First-principles data

We ran r2SCAN+D3(BJ) on Sb on the Te site (Sb$_\text{Te}$) in Ga$_2$S$_2$Te [I4$_1$md] (1/8 substitution) and found that its substitution energy is 1.28 eV.
When VRhTe [F$\bar{4}$3m] is calculated with SOGGA, the density of states within about 0.2 eV of the Fermi level is 1.336 states/eV per atom, the mean Fermi velocity is 1.733 10⁵ m/s, the spin polarisation near the Fermi level is 99.97 %, the shear modulus (Hill average) is 26.90 GPa, the Young's modulus (Hill average) is 75.89 GPa and the elastic constant C11 is 169.5 GPa.
When CaPtF$_6$ [R$\bar{3}$] is calculated with r2SCAN meta-GGA, the formation energy is -2.59 eV/atom.
When a-Al$_{0.6}$Sc$_{0.21}$Si$_{0.14}$Hf$_{0.05}$O$_{0.95}$N$_{0.43}$ is calculated with r2SCAN+rVV10 (remark: a learned potential made the glass), the density is 3.673 g/cm³, the Young's modulus is 161.820 GPa, the mean coordination of the cations is 4.710, the mean bond length is 1.916 Å and the formation energy is -2.691 eV/atom.
When Sr$_2$Mn$_3$(HPO$_4$)$_2$(PO$_4$)$_2$ (100) [P2$_1$/c] (O-terminated, with Sr beneath) is calculated with r2SCAN+U, the moment within spheres of topmost atoms (Mn) is 4.14 μB.
We ran HSE06 hybrid DFT on Ca$_{10}$CuAg [I4/mmm] (-1.2% isotropic strain within the (110) plane) and found that its theoretical band gap is 0.00 eV.
When PrInTe$_2$ [R$\bar{3}$m] is calculated with r2SCAN+rVV10, the free path beyond which half of the heat is carried at 300 K by the Boltzmann equation in r2SCAN is 12.2 nm and the share of the heat-carrying phonons' scattering that is by four-phonon collisions at 300 K by the Boltzmann equation in r2SCAN is 19.0 %.
When Rb$_3$CuBr$_5$ [Ibam] is calculated with r2SCAN+rVV10 shifted to the HSE06 gap, the refractive index at long wavelengths is 1.81, the electronic permittivity is 3.27, the refractive index at 589 nm is 1.71, the birefringence at long wavelengths is 0.073, the birefringence at 589 nm is 0.243 and the onset of direct absorption at 1 per μm is 1.68 eV.
When Ba$_2$Cu$_2$O$_5$ [Pna2$_1$] is calculated with r2SCAN+SOC, the valence spin splitting is 2 meV and the conduction spin splitting is 0.00 meV.
When Ta$_5$W$_3$ [R32] is calculated with r2SCAN meta-GGA, the lattice constant a is 7.375 Å, the lattice constant c is 8.961 Å, the density is 17.18 g/cm³, the mean distance to the nearest neighbour is 2.668 Å, the shortest distance from W to its first shell of neighbours is 2.601 Å and the longest distance from W to its first shell of neighbours is 3.285 Å.
When La$_2$Pt$_4$In$_3$Ge [P$\bar{4}$m2] is calculated with r2SCAN meta-GGA, the states at the Fermi level per eV per atom of its element (La 5d) is 0.82, the states at the Fermi level per eV per atom of its element (La 4f) is 0.10, the states at the Fermi level per eV per atom of its element (Pt 5d) is 0.26, the states at the Fermi level per eV per atom of its element (In 5s) is 0.073, the states at the Fermi level per eV per atom of its element (In 5p) is 0.55 and the states at the Fermi level per eV per atom of its element (Ge 4s) is 0.028.
We ran r2SCAN meta-GGA on Ga2ReN3 [Cm] and found that its density is 8.90 g/cm³, its energy above competing phases is 135 meV/atom, its cohesive energy is 4.92 eV/atom and its states at Fermi level is 0.22 per eV per atom.
When YNi$_2$B [P6$_2$22] is calculated with r2SCAN meta-GGA, the absorption of a small sphere in water (400 to 700 nm) is 15 μm²/μm³ and the absorption of a small sphere in water (700 to 1350 nm) is 4.8 μm²/μm³.
When Y$_3$In [P6$_3$/mmc] is calculated with r2SCAN meta-GGA, the permittivity at 633 nm (ε1) is -1.3 and the permittivity at 633 nm (ε2) is 16.
We ran r2SCAN+rVV10 on Se2S [P1] (-1.2% biaxial strain in the (001) plane) (remark: doubtful) and found that its hole mass (harmonic mean over directions) is 1.375 m_e.
In experiments on CdTe (F-43m), the highest zone-centre phonon is 141 cm⁻¹ (Raman scattering). We ran HSE06 hybrid DFT on zinc-blende CdTe [F-43m] (remark: without LO-TO splitting) and found that its highest zone-center phonon is 136 cm-1.